At the PBEsol+DMFT level, CoAg (space group P-3m1) shows a largest lasting moment of a d shell in the paramagnet of 1.037 μB and a largest instantaneous moment of a d shell of 1.693 μB.
At the r²SCAN+SOC level, MnCoAl2 (space group #139) shows an orbital moments (spins along c, Co) of -0.004 μB and an orbital moments (spins along a, Co) of -0.002 μB.
At the DFT (PBEsol) level, MnP-type NiSi (-3% strain along [001], no Poisson relaxation) shows a density of states within about 0.2 eV of the Fermi level of 0.230 states/eV per atom, an energy relative to the unstrained cell of 8.673 meV/atom and a uniaxial stress, positive in tension of -8.115 GPa.
At the r²SCAN+rVV10 level, I4/mcm Ta2Si (112) grown on R-3m GeSb2Te4 (0001) shows a shortest distance across of 2.73 Å and an interface dipole of -0.783 eV.
At the r²SCAN+U level, Ti2O3 (space group #12) shows an electrons per atom (filled shells, Ti 3d) of 2.1, a band centre from the valence band top (filled shells, Ti 3d) of -3.77 eV, an electrons per atom (filled shells, O 2p) of 5.0 and a band centre from the valence band top (filled shells, O 2p) of -5.38 eV.
At the r²SCAN+U+rVV10 level, Fe(NH3)2C2O4 (space group #15) shows a quadrupole coupling size (N) of 2.81 MHz and a highest NQR line (N) of 2.18 MHz.
At the SOGGA level, CaMgPd6 (space group #123) shows a density of states within about 0.2 eV of the Fermi level of 0.941 states/eV per atom.
According to r²SCAN+rVV10, Cmcm ScGe (111) grown on Fm-3m Cu (100) has a work of separation of 2.36 J/m², a shortest distance across of 2.32 Å and a contact potential of -0.471 eV.
At the HSE06+SOC level, holes in RbTlO2 (space group #166) shows a Seebeck coefficient at 900 K (doping 1e+18 per cm³) of 895 μV/K, a Seebeck coefficient at 900 K (doping 1e+19 per cm³) of 697 μV/K, a Seebeck coefficient at 900 K (doping 1e+20 per cm³) of 498 μV/K and a Seebeck coefficient at 900 K (doping 1e+21 per cm³) of 301 μV/K.
At the r2SCAN meta-GGA level, Nb3Ni20B6 (space group #225) shows an interband ε2 (0.5 eV) of 66, an interband ε2 (0.75 eV) of 51, an interband ε2 (1 eV) of 38, an interband ε2 (1.25 eV) of 37, an interband ε2 (1.5 eV) of 36 and an interband ε2 (2 eV) of 31.
At the SevenNet-l3i5 (machine-learned potential) level, GaAl5P6 (space group P31m) (-0.5% uniaxial strain along [11-20]) shows a volume of 21 Å³ per atom.
At the rVV10 level, HfTe2 (space group #166) shows a lowest optical phonon at the zone centre (negative if imaginary) of 80.48 cm⁻¹.
At the HSE06 hybrid DFT level, YCuHf2N4 (space group #63) shows a calculated smallest direct gap of 1.157 eV.
According to HSE06 hybrid DFT, Ge on Ti's site in amorphous TiO2 (mean over sites) (remark: this method failed its lab check; a learned potential made the glass; the carrier often lies away from the defect) has a transition level above valence band (+1/0) of 1.13 eV, a transition level below conduction band (+1/0) of 3.11 eV, a transition level above valence band (0/-1) of 3.53 eV, a transition level below conduction band (0/-1) of 0.71 eV and a transition level above valence band (-1/-2) of 3.85 eV.
At the r²SCAN+U level, Ni2O(SeO4) (space group I41/amd) shows a volume of 12 Å³ per atom.
At the G0W0@r²SCAN level, BiTiNbO6 (space group #1) shows a complexity factor of the electrons by G0W0 of 1, an electron mass by G0W0, in the lightest direction of 0.75 mₑ, an electron mass by G0W0, in the heaviest direction of 2.00 mₑ, an assured complexity factor of the electrons by G0W0 of 1 and an assured density-of-states mass of the electrons by G0W0 of 1.28 mₑ.
According to r²SCAN+rVV10, KNa3Ga4Te8 (space group #3) has a volume of 32 Å³ per atom.
At the r2SCAN meta-GGA level, Ti8CuAg3 (space group #123) shows an electron phonon coupling lambda of 0.34, a three lowest branches share of lambda of 21 %, a superconducting temperature of 0.00 K, a superconducting temperature anisotropic of 0.00 K, a Sommerfeld coefficient with phonon enhancement of 20 mJ/(K² mol of formula units) and a states of both spins at Fermi level of 0.54 per eV per atom.
According to r2SCAN meta-GGA, La5PtSe4 (space group #139) has a superconducting gap of 0.072 meV, a London penetration depth of 80 nm, a coherence length of 820 nm, a Sommerfeld coefficient with phonon enhancement of 20 mJ/(K² mol of formula units), a states of both spins at Fermi level of 0.56 per eV per atom and a plasma energy of 3.0 eV.
At the r²SCAN+rVV10 level, Fm-3m ZrC (100) grown on Fm-3m ZrN (100) shows a work of separation of 4.13 J/m², a shortest distance across of 2.26 Å and a contact potential of 1.74 eV.
According to r2SCAN meta-GGA, Ca4LaAu5 (space group #123) (remark: metallic, and in good metals electrons carry most of the heat) has a bulk over shear modulus of 2.61, a longitudinal sound speed of 3.12 km/s, a transverse sound speed of 1.57 km/s, a mean sound speed of 1.76 km/s, a Debye temperature of 181 K and a minimum lattice thermal conductivity of 0.42 W/(m K).
At the r2SCAN meta-GGA level, YNbSi (space group I4/mmm) shows a magnetic moment of 0.0 μB per atom.
According to r2SCAN meta-GGA, GaAs (110) with a Ti5Si3 overlayer has an interface energy of 0.842 J/m².
According to r2SCAN meta-GGA, Mg2TiSn (space group #123) has a field gradient Vzz (Mg) of -1.07 ×10²¹ V/m², a field gradient's asymmetry (Mg) of 0.76, a quadrupole coupling size (Mg) of 5.16 MHz, a highest NQR line (Mg) of 1.42 MHz, a field gradient Vzz (Ti) of -2.92 ×10²¹ V/m² and a field gradient's asymmetry (Ti) of 0.01.
According to r²SCAN+U, perovskite CaCrO3 has a Neel temperature of 80 K, a mean field temperature of 132 K, a Curie Weiss temperature of -45 K, a magnon bandwidth of 38 meV, a fastest magnon speed of 16 km/s and a slowest magnon speed of 5.9 km/s. In experiments on CaCrO3 (Pnma), the Néel temperature is 90 K (by susceptibility and neutron diffraction, on a powder).
At the r2SCAN meta-GGA level, CeCu6O8Br (space group Fm-3m) shows a volume of 12 Å³ per atom.
At the r²SCAN with HSE06 band edges level, Sb on the Se site in BiIrSe (space group #198) (at the allowed chemical potentials that minimize its formation energy) shows a formation energy with Fermi level in mid gap of 0.71 eV.
According to r2SCAN meta-GGA, TiGe2O6 (space group #15) has an electron Frohlich coupling of 3.63, an electron polaron binding of 294 meV, a hole Frohlich coupling of 4.48, a hole polaron binding of 365 meV and a mean longitudinal polar phonon of 77 meV.
According to r²SCAN+D3(BJ), a sheet of Te2Se (space group R3m) (1 layer) has a hole mass (harmonic mean over directions) of 0.619 m_e.
At the r2SCAN meta-GGA level, dilute B on the Ge site in Mn3IrGe (space group #198) shows a heat of solution at saturation of 1.51 eV and a change of volume of -9.5 Å³ per solute atom.
According to r2SCAN meta-GGA, TiGeO4 (space group #14) has an electron Frohlich coupling of 2.93, an electron polaron binding of 230 meV, an electron polaron mass of 2.7 m_e, a hole Frohlich coupling of 3.09, a hole polaron binding of 243 meV and a hole polaron mass of 3.3 m_e.
At the r2SCAN meta-GGA level, RbBeVO4 (space group #33) shows a calculated band gap of 3.9 eV.